DFT results

formula & symmetry & case & expt. & theory & remark & result \\
\hline
AgCuAl2Te4 & I-4 & - & - & HSE06 hybrid DFT & - & calculated smallest valence-to-conduction band gap at the same k-point 2.055 eV \\
P-3m1 ZrSe2(0001) on P63/mmc MoS2(0001) & - & - & - & r2SCAN+rVV10 & - & work of interfacial separation 0.300 J/m^2; shortest interatomic distance across the interface 3.41 Å; dipole potential step across the interface 0.0697 eV \\
TaNbRh6 & P4/mmm & -4.5% biaxial strain in the (001) plane & - & PET-OMAD-S (machine-learned potential) & - & strain energy Es 88.25 meV per atom; mean in-plane stress (negative in compression) -24.35 GPa \\
NiZrF6 & Fm-3m & +0.75% biaxial strain in the (001) plane & - & DFT (PBEsol) & - & lowest zone-centre optic mode frequency (negative when imaginary) 29.67 cm^-1 \\
CaSnF6 & P312 & - & - & r2SCAN meta-GGA & - & electron band mass 0.74 m₀ \\
SbH4PO4F6 & C2/c & - & - & r2SCAN+rVV10 & - & phosphorus 3p occupation number per atom 1.1; occupied P 3p band center relative to the valence band maximum -5.31 eV; oxygen 2p occupation number per atom 5.0; occupied O 2p band center relative to the valence band maximum -2.83 eV; fluorine 2p occupation number per atom 5.6; occupied F 2p band center relative to the valence band maximum -2.26 eV \\
Zn2TeSe & R3m & - & - & r2SCAN with spin–orbit coupling & The undoped crystal's own electrons and holes change the coefficient by 10 μV/K or more up to 10¹⁸ per cm³ at 900 K, and the second set's often at heavier doping and lower temperature too. Those values hang on the gap, and on giving electrons and holes the same relaxation time. r2SCAN usually makes a gap too narrow. HSE06 gives these bands a gap of 1.26 eV & Seebeck tensor component Saa at 600 K without doping -186 μV K⁻¹; Seebeck tensor component Saa at 900 K without doping -150 μV K⁻¹; Seebeck coefficient Sc of the undoped material at 600 K -697 μV K⁻¹; Seebeck coefficient Sc of the undoped material at 900 K -494 μV K⁻¹ \\
CaCo2B2N & I4/mmm & - & - & r2SCAN meta-GGA & - & zz component of the Ca electric-field-gradient tensor in its principal axis system -0.04 ×10²¹ V/m²; zz component of the Co electric-field-gradient tensor in its principal axis system 1.98 ×10²¹ V/m²; Co quadrupolar asymmetry parameter ηQ 0.00; absolute value of eQV_zz/h at the cobalt nucleus 20.1 MHz; highest Co NQR frequency 4.31 MHz; zz component of the B electric-field-gradient tensor in its principal axis system -0.93 ×10²¹ V/m² \\
CaTi2O5 & Cmcm & - & - & r2SCAN meta-GGA & - & formation energy -3.33 eV/atom \\
CaLa2Pd4Al3 & P-4m2 & - & - & r2SCAN meta-GGA & - & aluminum 3p occupation number per atom 2.2; normalized first moment of the occupied Al 3p projected density of states about EF -2.32 eV \\
Ca2Co(CN)2 & Ibam & - & - & r2SCAN with spin–orbit coupling & - & mL(Co) with spins along the c direction 0.005 μB; Co orbital moment for magnetization along the b axis 0.002 μB \\
YScCF2 & P3m1 & - & - & r2SCAN meta-GGA & - & root mean square atomic displacement (F, ∥ c, 298 K) 0.090 Å; rms thermal displacement of F atoms normal to the c axis at 298 K 0.092 Å \\
Zr2Fe3Si & P63/mmc & (10-13) surface & - & r2SCAN meta-GGA & - & surface formation energy 2.37 J/m^2 \\
C12H32CuLi2O18 & P1 & - & - & r2SCAN+rVV10 & - & hole effective mass mh* at 23° from the b* axis 10 m₀; valence-band hole effective mass at an angle of 5° to a 44 m₀ \\
spinel cadmium iron oxide & - & after r2SCAN+U structural relaxation & CdFe2O4 (alloy, Fd-3m): smallest direct gap 2.1 eV (film, 130 nm, optical absorption) & LC-ωPBE & - & calculated minimum direct energy gap 8.81 eV \\
NbPd9Cu2 & P4/mmm & - & - & r2SCAN meta-GGA & - & compression modulus 184 GPa \\
YIn3S6 & P21/m & Mg on Y's site, in the growth that favours it most & - & r2SCAN with HSE06 band edges & - & defect formation energy at mid-gap 1.08 eV \\
LiMgRh8Zn2Ga4 & I4/mmm & - & - & TM & - & calculated band gap 0.00 eV \\
Ti2Co(111) & Fd-3m & Co termination above 3 Ti & - & r2SCAN meta-GGA & - & workfunction 3.97 eV \\
CuSi2P3 & Imm2 & - & - & DFT (PBEsol) & without LO-TO splitting & ω_max(Γ) 516 cm^-1 \\
Cs4TeSe & P4/mmm & - & - & r2SCAN+rVV10 & without LO-TO splitting & ω_max(Γ) 97 cm^-1 \\
PuFeC2 & P4/nmm & - & - & r2SCAN meta-GGA & - & magnitude of the Pu spin magnetic moment with spin-orbit coupling 3.76 μB; magnitude of the Fe spin magnetic moment with spin-orbit coupling 2.34 μB \\
2H-tantalum disulphide & P63/mmc & sheet, 4-layer-thick film & - & r2SCAN+D3(BJ) & - & cleavage energy Ecl 0.45 J/m^2 \\
silicon(IV) oxide & C2/m & Ag substitutional on Si (Ag_Si) (site 2 of 3), substituted fraction x = 1/12 & - & r2SCAN meta-GGA & - & ΔE_sub 12.77 eV \\
BaPdPt2O6 & Cmmm & - & - & r2SCAN meta-GGA & - & lowest zone-centre optic mode frequency (negative when imaginary) 70.76 cm^-1 \\
NdMn3V4O12 & R-3 & - & - & HSE06 hybrid DFT & 4f moments left out & maximum absolute site-projected moment within Mn spheres 3.57 μB; maximum absolute site-projected moment within V spheres 1.49 μB \\
Na3PdAs3 & C2/m & - & - & r2SCAN meta-GGA & - & mean Bader effective charge QB of Na 0.82 e; mean Bader effective charge QB of Pd -0.37 e; mean Bader effective charge QB of As -0.70 e \\
Cd2SnSe3S & Cc & - & - & HSE06 hybrid DFT & - & cell volume per atom 29.2 Å³/atom \\
BaSrCrO4 & P21/m & (100) surface, 11.1 Å film & - & DFT (PBEsol) & - & valence band maximum below the vacuum level 2.75 eV \\
Fe3Ni2Pd2 & Cmmm & - & - & r2SCAN meta-GGA & - & real dielectric function ε1(633 nm) -7.5; imaginary part of the dielectric function at 633 nm 26 \\
Zr4VN5 & R-3m & - & - & r2SCAN meta-GGA & - & average DOS within approximately ±0.2 eV of the Fermi level 0.449 states/eV per atom \\
Ni8GaAs2 & Immm & - & - & r2SCAN meta-GGA & - & interband imaginary permittivity ε″ at 0.5 eV 83; interband imaginary permittivity ε″ at 0.75 eV 68; interband imaginary permittivity ε″ at 1 eV 53; interband imaginary permittivity ε″ at 1.25 eV 35; interband imaginary permittivity ε″ at 1.5 eV 27; interband imaginary permittivity ε″ at 2 eV 16 \\